Experimental results

Hf2SnN (MAX phase, P63/mmc, Z = 2) by measurement -> unit-cell volume 135.7 Å³
AlF3 (R-3c, hexagonal axes, Z = 6, diffraction) by measurement -> unit-cell volume 261.5 Å³
LiF (Fm-3m, Z = 4, single crystal, from 2d spacing of (200) planes) by measurement -> unit-cell volume 65.3 Å³
Li2PrN5O15 (Pnnm, 92 atoms per cell, diffraction) by measurement -> unit-cell volume 1119 Å³
Cs (bcc, Im-3m, 2 atoms per cell, 263 K) by measurement -> unit-cell volume 230.3 Å³
UTi2O6 (C2/m, 18 atoms per cell, diffraction) by measurement -> unit-cell volume 224.1 Å³
GdCo3B2 (P6/mmm, 6 atoms per cell, diffraction) by measurement -> unit-cell volume 66.91 Å³
MnCoGe (Pnma, 12 atoms per cell, 1.2 K, neutron powder diffraction) by measurement -> unit-cell volume 159.4 Å³